Formula & Space group & System & Theory & Result & measured \\
\hline
NbAs & P-6m2 & - & r2SCAN meta-GGA & volumetric mass density 7.92 g cm⁻³; energy above the lowest-energy combination of other phases 6 meV per atom; crystal binding energy relative to isolated atoms 5.44 eV/atom; Fermi-level density of states 0.18 per eV per atom & NbAs (tetragonal, I41md): density 7.93 g/cm³ \\
Ru1 Se2 & Pa$\bar{3}$ & - & r2SCAN+rVV10 & V/N 17.6 Å³ per atom & volume 17.42 Å³/atom (diffraction) \\
In1 Na1 O2 & R$\bar{3}$m & - & DFT (PBEsol) & single-crystal elastic constant C33 146.8 GPa; single-crystal elastic constant C44 44.10 GPa; Hill-averaged Poisson ratio 0.254; longitudinal sound velocity v$_{l}$ (polycrystalline) 5.599 km/s; isotropic aggregate V$_{S}$ 3.215 km/s; Debye temperature from elastic constants 459.2 K & - \\
MnGeO3 & C2/m & - & r2SCAN+U & site magnetic moment (max.) 3.93 μB; magnetisation μ$_{0M}$ 0.00 T; E(lowest non-FM order) − E(FM) -119 meV per magnetic atom & MnGeO3 (orthopyroxene (enstatite type), Pbca): ordered moment 4.27 μB (for Mn, 1.1 K, second Mn sublattice, neutron diffraction) \\
face-centered cubic Re & - & - & PET-MAD-S 1.6 (machine-learned potential) & energy with respect to the hexagonal close-packed structure 65.58 meV per atom & - \\
N2 Sr1 Zn2 & P$\bar{3}$m1 & - & AFQMC on cohesion (with the RPA's size correction) & E$_{coh}$ (AFQMC) 3.26 eV/atom; relative correlation contribution to the cohesive energy 59 % & - \\
B2 F7 Na1 & P2$_{1}$ & - & r2SCAN+rVV10 & V/N 13.2 Å³ per atom & - \\
Cu3 S3 Sc1 & P6$_{3}$/mmc & - & HSE06 hybrid DFT & volumetric mass density 4.68 g cm⁻³; energy above the lowest-energy combination of other phases 78 meV per atom & - \\
As1 B3 N2 & I$\bar{4}$m2 & uniaxial [100] strain of -3% & GFN1-xTB (tight binding) & strain energy E$_{s}$ 13.85 meV per atom; tension-positive uniaxial stress -18.43 GPa & - \\
CsVBr3 & P63/mmc & +3% biaxial strain in the (0001) plane & DFT (PBEsol) & V/N 32.4 Å³ per atom & unstrained CsVBr3 (P63/mmc): volume 31.36 Å³/atom (diffraction) \\
Co3 Mn1 Se8 & R$\bar{3}$ & - & r2SCAN meta-GGA & V/N 18.2 Å³ per atom & - \\
RaGeTeO6 & P312 & temperature: 300 & Boltzmann equation in PET-MAD (on a structure that the potential relaxed and DFT didn't) & thermal-conductivity-weighted median phonon mean free path at room temperature from the BTE with a machine-learning interatomic potential 24.6 nm & - \\
Lu1 Na1 O2 & C2/c & - & r2SCAN+rVV10 & volumetric mass density 7.56 g cm⁻³; energy above the lowest-energy combination of other phases -147 meV per atom; crystal binding energy relative to isolated atoms 5.97 eV/atom & - \\
hcp Ru & P6$_{3}$/mmc & - & DFT (PBE) & volumetric mass density 12.19 g cm⁻³; energy above the lowest-energy combination of other phases 1 meV per atom; crystal binding energy relative to isolated atoms 6.76 eV/atom; Fermi-level density of states 0.83 per eV per atom & density 12.1 g/cm³ (hcp), cohesive energy 6.615 eV per atom \\
Al2VO3(OH)3 & Pmn21 & - & r2SCAN+U+rVV10 & volumetric mass density 3.81 g cm⁻³; energy above the lowest-energy combination of other phases 31 meV per atom & - \\
C2 Pt1 Rb2 & P$\bar{3}$m1 & in the Cs$_{2}$PtC$_{2}$ lattice & DFT (PBEsol) & minimum optical phonon frequency ω$_{min}$ at the Γ point (imaginary modes negative) 29.80 cm-1 & - \\
Al1 Bi1 Ca2 O6 & R$\bar{3}$ & - & HSE06 hybrid DFT & calculated electronic band gap 3.26 eV & - \\
Ir1 Li5 Os1 Si3 & R3m & - & r2SCAN meta-GGA & E$_{f}$ -0.35 eV/atom & - \\
C2 Gd1 Nb1 & P6$_{3}$/mmc & - & r2SCAN meta-GGA & E(lowest non-FM order) − E(FM) 19 meV per magnetic atom & - \\
B1 F1 Hf1 & P$\bar{3}$m1 & - & r2SCAN+rVV10 & E$_{f}$ -2.09 eV/atom & - \\
ThP2 & P21/m & (011) surface & r2SCAN+rVV10 & work function 2.96 eV & - \\
Te2 Tl1 Y1 & R$\bar{3}$m & - & DFT (PBEsol) & incompressibility 36 GPa & - \\
Cs2PtCr2S4 & Fmmm & - & DFT (PBE) & site magnetic moment (max.) 3.00 μB; magnetisation μ$_{0M}$ 0.00 T; E(lowest non-FM order) − E(FM) -168 meV per magnetic atom & - \\
MoSiC2 & P63mc & - & DFT (PBEsol) & electronic DOS in a window of about ±0.2 eV centered on the Fermi energy 0.351 states/eV per atom; arithmetic mean of the Voigt and Reuss shear moduli 101.6 GPa; isotropic Young's modulus in the Voigt–Reuss–Hill (VRH) scheme 264.8 GPa; single-crystal elastic constant C11 375.3 GPa; single-crystal elastic constant C12 158.2 GPa; single-crystal elastic constant C13 124.3 GPa & - \\
Al1 Be1 Co2 & Fm$\bar{3}$m & - & r2SCAN meta-GGA & ρ$_{ph}$(300 K) along the best-conducting direction (r2SCAN) 3.47 μΩ cm; ρ$_{max}$/ρ$_{min}$ over crystal directions in r2SCAN 1; phonon-limited resistivity at 77 K from the Ziman formula (r2SCAN) 0.30 μΩ cm; r2SCAN relative temperature coefficient of the electron-phonon resistivity, d(ln ρ)/dT, at room temperature 0.421 % per K; electron transport lifetime τ$_{tr}$ at room temperature (Drude model, r2SCAN) 41.9 fs; r2SCAN plasma frequency 5.81 eV & - \\
beta-LiAl & Fd-3m & - & DFT (PBE) & electronic DOS in a window of about ±0.2 eV centered on the Fermi energy 0.179 states/eV per atom; average Fermi velocity 5.533 10⁵ m/s & - \\
Al4 Au1 Ca1 Zn2 & P4/mmm & - & r2SCAN meta-GGA & total magnetic moment per atom 0.00 μ_B/atom & - \\
B2 V2 Zn1 & P$\bar{6}$m2 & - & DFT (PBE) & volumetric mass density 5.78 g cm⁻³; crystal binding energy relative to isolated atoms 5.36 eV/atom; Fermi-level density of states 0.45 per eV per atom & - \\
monoclinic Ba$_{2}$BiSbO$_{6}$ & - & - & r2SCAN meta-GGA & high-frequency dielectric constant ε$_{∞}$ (r2SCAN) 4.90 & - \\
antifluorite Li$_{2}$Se & - & under 6 GPa pressure & HSEsol & calculated electronic band gap 3.60 eV & - \\
Ga1 Li1 Zn1 & P3m1 & wavelength: 300, thickness: 10 & DFT (PBEsol) & lowest principal plasma energy 5.80 eV; ratio of the second-largest to the largest principal plasma energy 1; reflectivity R(λ = 300 nm) 80 %; −ε′/ε″ (300 nm) 2.24; L* value 91; redness (a*) 0.00 & - \\
Al1 Ga1 In1 P3 & P3m1 & - & PET-OMAD-S (machine-learned potential) & minimum optical phonon frequency ω$_{min}$ at the Γ point (imaginary modes negative) 52.20 cm-1 & - \\